First-principles data

| Formula | Symmetry | Case | Method | Result | experiment |
|---|---|---|---|---|---|
| ZrCo4Si2 | #136 | - | r2SCAN | net magnetization 0.83 μB per atom | - |
| LaCo4Zn | #187 | - | r2SCAN | cell volume per atom 14.9 Å3/atom | - |
| TlAgS | #63 | gap: HSE06, wavelength: 589, thickness: 500 | r2SCAN | calculated Kane parameter Ep for the transition across the lowest direct bandgap 0.76 eV | - |
| RbLiSiN2 | #66 | - | HSE06 | calculated direct band gap 5.11 eV; D_calc 3.47 g/cm3 | - |
| GdMg4Pt | #189 | - | r2SCAN | calculated Eg 0.00 eV | - |
| LiSiAsTe | #29 | - | r²SCAN+rVV10 | E_form -0.47 eV atom⁻¹ | - |
| rhombohedral LaOF | #166 | - | DD-r²SCANH with spin-orbit coupling | calculated Eg 7.20 eV | - |
| CdCl2 | #166 | - | LDA | calculated Eg 3.09 eV | band gap = 6.4 eV (single crystal, near-normal-incidence reflectance) |